[r2SCAN+rVV10] Rb₂YBiS₄ (space group #10): enthalpy of formation = -1.6 eV atom⁻¹
[PBEsol] AlBNP (space group P3m1), +0.8% biaxial strain in the (0001) plane (remark: without LO-TO splitting): highest Γ-point phonon frequency = 847 1/cm
[PBEsol] zincblende copper monochloride (space group #216) (remark: without LO-TO splitting): highest Γ-point phonon frequency = 169 1/cm [experiment: highest zone-centre phonon 173 cm⁻¹ (single crystal, 80 K, Raman)]
[r2SCAN+rVV10] MgCd₂S₃ (space group #164): incompressibility = 84 GPa
[PBEsol] ScInAlN₃ (space group #156): volume = 11 Å³/atom
[PET-MAD-S 1.6 (machine-learned potential)] Ir₂AgCuAl₁₂ (space group #156), 5 GPa: volume = 15 Å³/atom
[PBEsol] lanthanum oxytelluride (La₂O₂Te) (space group #139), +4.5% (001) biaxial strain: lattice strain Δd/d0 of the (001) planes = -3.739 %
[PET-OMAD-S (machine-learned potential)] KAg₃Br₄ (space group #221): volume = 25 Å³/atom